[r2SCAN+rVV10] Y3MgC3 (space group Pmma): shear modulus = 46.6 GPa, Young's modulus = 115 GPa, lateral contraction ratio ν = 0.23, volumetric mass density = 4.07 g/cm3, hydrostatic bulk modulus = 71.7 GPa, elastic anisotropy (universal index) = 0.14
[DFT-r2SCAN] PdF2 (space group Pa-3): shear modulus = 35 GPa, Young's modulus = 96 GPa
[DFT-r2SCAN] Lu2SrO4 (space group Cmcm): shear modulus = 73.8 GPa, Young's modulus = 188 GPa, lateral contraction ratio ν = 0.27, volumetric mass density = 8.45 g/cm3, hydrostatic bulk modulus = 139 GPa, elastic anisotropy (universal index) = 0.50
[r2SCAN+rVV10] BaGeF6 (space group R-3m): shear modulus = 30 GPa, Young's modulus = 78 GPa
[DFT-r2SCAN] Zr2KF8 (space group C2/m): shear modulus = 45.8 GPa, Young's modulus = 117 GPa, lateral contraction ratio ν = 0.28, volumetric mass density = 4.48 g/cm3, hydrostatic bulk modulus = 83.3 GPa, elastic anisotropy (universal index) = 1.5
[r2SCAN+rVV10] ordered Mg0.25Cd0.75Te (space group I-42m): shear modulus = 13.4 GPa, Young's modulus = 36.2 GPa, lateral contraction ratio ν = 0.35, volumetric mass density = 5.28 g/cm3, hydrostatic bulk modulus = 41.5 GPa, elastic anisotropy (universal index) = 1.0
[r2SCAN+rVV10] C7H14NNaO9P2 (space group P-1): shear modulus = 12.2 GPa, Young's modulus = 31.7 GPa, lateral contraction ratio ν = 0.30, volumetric mass density = 1.83 g/cm3, hydrostatic bulk modulus = 24.9 GPa, elastic anisotropy (universal index) = 1.5
[r2SCAN+rVV10] CuGeON (space group Pmc21): shear modulus = 48 GPa, Young's modulus = 119 GPa
[DFT-r2SCAN] BaZnO2 (space group P3121): shear modulus = 36 GPa, Young's modulus = 97 GPa
[DFT-r2SCAN] Sr3In5 (space group Cmcm): shear modulus = 25.2 GPa, Young's modulus = 61.7 GPa, lateral contraction ratio ν = 0.22, volumetric mass density = 5.54 g/cm3, hydrostatic bulk modulus = 37.1 GPa, elastic anisotropy (universal index) = 0.09
[r2SCAN+rVV10] As2Te2S (space group R-3m): shear modulus = 23.4 GPa, Young's modulus = 58.1 GPa, lateral contraction ratio ν = 0.24, volumetric mass density = 5.66 g/cm3, hydrostatic bulk modulus = 32.5 GPa, elastic anisotropy (universal index) = 2.7
[DFT-r2SCAN] CaMgTe2O6 (space group C2/c): shear modulus = 18.7 GPa, Young's modulus = 48.4 GPa, lateral contraction ratio ν = 0.29, volumetric mass density = 4.17 g/cm3, hydrostatic bulk modulus = 38.5 GPa, elastic anisotropy (universal index) = 2.2
[DFT-r2SCAN] Li2C2 (space group Immm): shear modulus = 30.2 GPa, Young's modulus = 73.6 GPa, lateral contraction ratio ν = 0.22, volumetric mass density = 1.35 g/cm3, hydrostatic bulk modulus = 41.9 GPa, elastic anisotropy (universal index) = 1.3 [observed: density = 1.3 g/cm³ (orthorhombic), bulk modulus = 39 GPa (powder, synchrotron XRD in a diamond anvil cell)]
[DFT-r2SCAN] GaSrGe (space group P63/mmc): shear modulus = 39.7 GPa, Young's modulus = 94.4 GPa, lateral contraction ratio ν = 0.19, volumetric mass density = 5.11 g/cm3, hydrostatic bulk modulus = 48.9 GPa, elastic anisotropy (universal index) = 0.33
[r2SCAN+rVV10] C15H10BF2NO (space group P-1): shear modulus = 5.8 GPa, Young's modulus = 15.3 GPa, lateral contraction ratio ν = 0.32, volumetric mass density = 1.64 g/cm3, hydrostatic bulk modulus = 13.7 GPa, elastic anisotropy (universal index) = 4.5
[DFT-r2SCAN] rutile-type ZnF2: shear modulus = 37.6 GPa, Young's modulus = 102 GPa, lateral contraction ratio ν = 0.36, volumetric mass density = 4.96 g/cm3, hydrostatic bulk modulus = 115 GPa, elastic anisotropy (universal index) = 2.0 [observed: shear modulus = 39.37 GPa (rutile, 296 K, Hill average from single-crystal elastic constants, ultrasonic pulse), Poisson's ratio = 0.341 (rutile, 298 K, Hill average of single-crystal constants, ultrasonic pulse), density = 4.95 g/cm³ (rutile, 296 K, X-ray density), bulk modulus = 105.15 GPa (rutile, 296 K, adiabatic, Hill average from single-crystal elastic constants, ultrasonic pulse)]
[DFT-r2SCAN] GaCoFe (space group P-3m1): shear modulus = 48.3 GPa, Young's modulus = 131 GPa, lateral contraction ratio ν = 0.36, volumetric mass density = 8.54 g/cm3, hydrostatic bulk modulus = 156 GPa, elastic anisotropy (universal index) = 12
[DFT-r2SCAN] SnAl3Ga2Sr5 (space group P-6m2): shear modulus = 26.7 GPa, Young's modulus = 65.6 GPa, lateral contraction ratio ν = 0.23, volumetric mass density = 4.18 g/cm3, hydrostatic bulk modulus = 40.2 GPa, elastic anisotropy (universal index) = 0.02
[r2SCAN+rVV10] CrSe2 (space group P-3m1): shear modulus = 22.8 GPa, Young's modulus = 59.2 GPa, lateral contraction ratio ν = 0.30, volumetric mass density = 5.74 g/cm3, hydrostatic bulk modulus = 46.7 GPa, elastic anisotropy (universal index) = 1.4
[r2SCAN+rVV10] HfNa2Te3 (space group C2/m): shear modulus = 20 GPa, Young's modulus = 51 GPa
[DFT-r2SCAN] In3CrS6 (space group R3): shear modulus = 34.0 GPa, Young's modulus = 90.3 GPa, lateral contraction ratio ν = 0.33, volumetric mass density = 4.68 g/cm3, hydrostatic bulk modulus = 86.2 GPa, elastic anisotropy (universal index) = 0.20
[DFT-r2SCAN] BaSc2As2O (space group P4/mmm): shear modulus = 43.2 GPa, Young's modulus = 106 GPa, lateral contraction ratio ν = 0.23, volumetric mass density = 4.93 g/cm3, hydrostatic bulk modulus = 58.8 GPa, elastic anisotropy (universal index) = 1.5
[r2SCAN+rVV10] ZrPdBaTe3 (space group P21/m): shear modulus = 23.1 GPa, Young's modulus = 59.8 GPa, lateral contraction ratio ν = 0.30, volumetric mass density = 6.79 g/cm3, hydrostatic bulk modulus = 48.5 GPa, elastic anisotropy (universal index) = 0.87
[DFT-r2SCAN] Sn3In4Ba (space group P4/mmm): shear modulus = 12.7 GPa, Young's modulus = 34.5 GPa, lateral contraction ratio ν = 0.36, volumetric mass density = 6.40 g/cm3, hydrostatic bulk modulus = 40.2 GPa, elastic anisotropy (universal index) = 1.5